Calculated properties

Within HSE06, MgPbSn2Te4 in No. 10 (biaxial ε∥ = +3%, (001) plane) is found to have a volume per atom of 32 Å^3/atom.
Au3LiSn4 in No. 186 was studied in r2SCAN, where its volume per atom equals 23 Å^3/atom. When it is measured, the volume is 22.36 Å³/atom (diffraction).